HSE06 hybrid DFT gives RbScS2 [R-3m] a theoretical least direct gap of 3.67 eV, a density of 3.32 g/cm³ and an energy above competing phases of -36 meV/atom.
HSE06 hybrid DFT gives SrBa2I6 [Immm, orthorhombic] a theoretical least direct gap of 4.27 eV.
HSE06 hybrid DFT gives AuAg3I4 [P-42m, tetragonal] a theoretical least direct gap of 1.95 eV.
HSE06 hybrid DFT predicts that Be2NaKF6 [P-1, triclinic] has a theoretical least direct gap of 8.99 eV.
DFT (PBE) gives MgLu2O4 [Fd-3m, cubic] a theoretical least direct gap of 3.52 eV.
HSEsol gives defect chalcopyrite In2HgTe4 a theoretical least direct gap of 1.28 eV, a theoretical band gap with spin-orbit coupling of 0.97 eV, a density of 6.48 g/cm³ and an energy above competing phases of -17 meV/atom. Experimentally, In2HgTe4 (I-4) has a band gap of 0.86 eV and a density of 6.3 g/cm³ (defect chalcopyrite (uncertain)).
HSE06 hybrid DFT gives Rb2W3Mo3Te6 [P-6] a theoretical least direct gap of 0.66 eV.
HSE06 hybrid DFT predicts that ZnCsSb [P63/mmc, hexagonal] has a theoretical least direct gap of 1.23 eV.